First-principles data

r2SCAN+D3(BJ) predicts that dimorphite (As4S3) [Pnma] (at 0.5 GPa) has a mean electron mass of 0.96 m_e.
r2SCAN+rVV10 gives orthorhombic ordered CuGe0.5Si0.5Te2 [Fmm2] an interband onset of 0.62 eV, a sunlight absorbed by an opaque piece of 60 %, a daylight through a 10 nm film of 41 %, a width of hyperbolic range of 0.00 eV and a mean interband ε2 from 800 to 2500 nm of 10.
HSE06 predicts that monoclinic ordered Cd0.2Hg0.8S0.4Se0.6 [Cm] has a calculated band gap of 0.30 eV.
r2SCAN+rVV10 with HSE06 band edges predicts that the v_In defect in orthorhombic LiInSe2 (remark: further charges may be stable) has a zero phonon line (electron capture at charge +2) of 2.10 eV, a relaxation energy (electron capture at charge +2) of 0.67 eV, a mean phonon energy (electron capture at charge +2) of 20 meV, a lower bound on the Huang Rhys factor (electron capture at charge +2) of 34.5, a classical barrier to nonradiative capture (electron capture at charge +2) of 0.75 eV and an emission peak if radiative (electron capture at charge +2) of 1.42 eV.
r2SCAN gives tetragonal Mn1 O20 Ru4 Sr10 [I4/m] a density of 5.72 g/cm³, an energy above competing phases of 4 meV/atom and a cohesive energy of 5.38 eV/atom.
r2SCAN+rVV10 predicts that the barium(110)/barium sulfate (001) interface (remark: this method failed its lab check) has a work of separation of 0.46 J/m², a work of adhesion (at most twice the metal's surface energy) of 0.46 J/m² and a contact angle of 81 degrees.
TPSS predicts that α-Ta2C [P-3m1] (remark: doubtful) has a mean Fermi velocity of 4.189 10⁵ m/s.
r2SCAN+rVV10 predicts that a platinum(111)/RbLaS2(10-14) stack, fit 4 (remark: this method failed a lab check: work of separation) has a work of separation of 1.39 J/m².
r2SCAN with HSE06 band edges gives the C_O defect in tetragonal YOF a unpaired electrons (charge +4) of 0.00, a unpaired electrons (charge +2) of 2, a unpaired electrons (charge +1) of 1, a unpaired electrons (charge 0) of 0.00, a unpaired electrons (charge -1) of 1 and a unpaired electrons (charge -2) of 0.00.
r2SCAN+rVV10 gives rhombohedral Ce3 In1 K3 Se8 [R-3m] a states at the Fermi level of 0.95 per eV per atom.
r2SCAN+rVV10 predicts that non-crystalline Ge13Te38Se49 (at.%) (remark: a learned potential made the glass) has a density of 4.902 g/cm³, a Young's modulus of 16.438 GPa, a mean coordination of 2.340, a mean bond length of 2.533 Å and a formation energy of -0.017 eV/atom.
r2SCAN predicts that TlZnRuF6 [Imma] has a mean Bader basin volume (Tl) of 34.4 Å³, a mean Bader basin volume (Zn) of 8.4 Å³, a mean Bader basin volume (Ru) of 12.4 Å³ and a mean Bader basin volume (F) of 14.1 Å³.
r2SCAN gives cubic perovskite LaTiO3 (pressure: 16 GPa) a volume of 11.4 Å³/atom. Experiment gives LaTiO3 (Pm-3m) at ambient pressure a volume of 12.05 Å³/atom (diffraction).
r2SCAN gives hexagonal Al5 Ba4 [P63/mmc] a mean phonon frequency (Ba) of 72 cm-1 and a mean phonon frequency (Al) of 200 cm-1.
DD-RSH-CAM predicts that the Se_N defect in monoclinic La4 N2 Se3 [C2/c] has a transition level above valence band (+1/0) of 2.56 eV and a transition level below conduction band (+1/0) of 0.04 eV.
r2SCAN predicts that monoclinic As6 Pt1 Ru1 [C2/m] has an electrons per atom (filled shells, As 4p) of 3.3 and a band centre from the Fermi level (filled shells, As 4p) of -4.16 eV.